At the r2SCAN meta-GGA level, Nb2FeOsSb2 (P-4m2) shows a bulk elastic modulus of 185 GPa.

According to MACE-MPA-0 (machine-learned potential), Ba₂AlO₃Br (P4/nmm) (remark: without LO-TO splitting) has an ω_max(Γ) of 688 1/cm.

According to r²SCAN+rVV10, C₁₂H₁₆Cl₃Cu₃N₄ (P1̄) has a calculated min. direct gap of 1.29 eV.

At the mBEEF level, MgLaNi₂Sb₂ (P3̄m1) (in the MgLaNi₂As₂ lattice) shows a calculated E_g of 0.0 eV.

At the HSE06 hybrid DFT level, C9H20N2O4 (Cmc21) shows a calculated E_g of 5.6 eV.

According to r2SCAN meta-GGA, Y2BiO2 (I4/mmm) has an average volume per atom of 20 Å³/atom.

At the DFT (PBEsol) level, Ru₄NiPdAl₄ (Amm2) (remark: doubtful: the cell and its end members may not have kept one structure) shows an E_mix (ref. Ru₂NiAl₂ and Ru₂PdAl₂, both I4mm) of 18.54 meV/atom.

At the HSE06 hybrid DFT level, HfAg₂ (P4/nmm) (at 2.5 GPa) shows an average volume per atom of 19 Å³/atom.

At the HSE06+D3 level, TiP₂O₆F₂ (P3̄m1) ((0001) biaxial strain, ε = +1.5%) (remark: without LO-TO splitting) shows an ω_max(Γ) of 1161 1/cm.

At the r2SCAN meta-GGA level, the 99Ru Mössbauer resonance in potassium hexafluororuthenate(V) (R3̄m) shows a chemical isomer shift of Ru relative to ruthenium metal of 0.09 mm/s, a signed quadrupole coupling constant (QCC) of Ru of -0.05 mm/s, a main component V_zz of the EFG tensor at Ru of -0.66 ×10²¹ V/m² and an EFG asymmetry parameter η at the Ru site of 0.01.

According to r²SCAN+rVV10, CrZn₃P₄ (P1̄) has a ΔE_f of -0.2 eV/atom.

According to r2SCAN meta-GGA, Zr₃AuO (Cmcm) has an unscreened plasma frequency of 3.02 eV, a v_F,rms of 3.09 ×10⁵ m/s, a ρλ of 18.2 ×10⁻¹⁶ Ω m², a plasma frequency along the direction where it is lowest of 2.33 eV, a maximum Drude plasma frequency of 4.05 eV and a ρλ product along the best axis of 11.3 ×10⁻¹⁶ Ω m².

At the r2SCAN meta-GGA level, Cs₂CuHgF₆ (I4/mmm) shows an E_hull of 0.0 meV/atom, a cohesion energy of 3.39 eV/atom, a crystallographic density D_x of 6.05 g/cm³ and a formation enthalpy with spin-orbit coupling of -2.288 eV/atom.

According to GAM, Mg2Ta2O7 (C2/m) has a calculated smallest valence-to-conduction band gap at the same k-point of 4.247 eV.

At the r2SCAN meta-GGA level, Sc₄CTe₂Se (P2/m) shows a wavelength of the dip in R(λ) of 640 nm and a reflectance R(λ_dip) of 29 %.

At the r²SCAN+rVV10 level, anorpiment (As2S3) (P-1) shows a ΔE_f of -0.2 eV/atom. Experiment gives As2S3 (P21/c) a formation enthalpy of -0.19 eV per atom (with the value derived for the crystal, at 298 K, by fluorine combustion calorimetry).